Reported measurements

ThGe2 (α, I41/amd, Z = 4, x-ray diffraction) | experimental | unit cell volume 243.8 Å³
Co(OH)2 (CdI2 type, P-3m1, Z = 1) | experimental | unit cell volume 40.34 Å³
BaMo6S8 (rhombohedral, R-3, Z = 3, hexagonal axes) | experimental | unit cell volume 878.2 Å³
ZrI3 (P63/mcm, 8 atoms per cell, diffraction) | experimental | unit cell volume 302.3 Å³
K2Zn(CN)4 (Fd-3m, 88 atoms per cell) | experimental | unit cell volume 1967 Å³
SrFeO3 (perovskite, Pm-3m, 5 atoms per cell, cubic or pseudocubic perovskite cell) | experimental | unit cell volume 57.92 Å³
PbCN2 (Pnma, 16 atoms per cell, powder XRD) | experimental | unit cell volume 251 Å³
BaSbTe3 (P212121, 40 atoms per cell, diffraction) | experimental | unit cell volume 1420 Å³
Mn5Si3 (hexagonal D8_8, P63/mcm, Z = 2) | experimental | unit cell volume 197.9 Å³
HoBi2ClO4 (P4/mmm, Z = 1, diffraction) | experimental | unit cell volume 131.7 Å³
SrAgBi (P63/mmc, Z = 2, diffraction) | experimental | unit cell volume 174.6 Å³
Pu2C3 (cubic I-43d, I-43d, 40 atoms per cell, in equilibrium with PuC, x-ray diffraction) | experimental | unit cell volume 535.6 Å³
NiI2 (R-3m, hexagonal axes, 9 atoms per cell) | experimental | unit cell volume 264.9 Å³
NaSnAu (Pnma, 12 atoms per cell, diffraction) | experimental | unit cell volume 273.9 Å³
ScIr (Pm-3m, Z = 1, diffraction) | experimental | unit cell volume 32.95 Å³
NiO (Fm-3m, 8 atoms per cell, single crystal) | experimental | unit cell volume 72.83 Å³
C7H8BBrO3 (P-1, Z = 2, 296 K, diffraction) | experimental | unit cell volume 441.6 Å³
Cs2TlAgBr6 (Fm-3m, 40 atoms per cell) | experimental | unit cell volume 1360 Å³
HoBi2BrO4 (P4/mmm, 8 atoms per cell, X-ray powder diffraction) | experimental | unit cell volume 136.8 Å³
Ba2FeReO6 (Fm-3m, 40 atoms per cell, 300 K, X-ray diffraction) | experimental | unit cell volume 523 Å³
Li2MgSiO4 (P21/c, Z = 4, diffraction) | experimental | unit cell volume 336.5 Å³
H12C5NCl (P21/c, 76 atoms per cell, 291 K, diffraction) | experimental | unit cell volume 732.7 Å³
TmCuW2O8 (P2/c, 24 atoms per cell, diffraction) | experimental | unit cell volume 290.6 Å³
LuNi5 (P6/mmm, 6 atoms per cell, diffraction) | experimental | unit cell volume 80.32 Å³